ordered AlSI0.5Cl0.5 [Cm, no. 8] by r2SCAN+rVV10 -> calculated energy band gap 2.28 eV
Cl6Cs2Cu2Mn [C2/m, no. 12] by DFT-HSE06 -> calculated energy band gap 3.30 eV
Ag2C2N2OS [Pm, no. 6] by DD-r2SCANH -> calculated energy band gap 4.18 eV
CrVO4 [Pmn21] by DFT-HSE06 -> calculated energy band gap 1.76 eV [measured: CrVO4 (Cmcm): optical gap = 2.62 eV (from a Tauc plot for direct transitions, at room temperature, by optical absorption, on a pressed polycrystalline pellet)]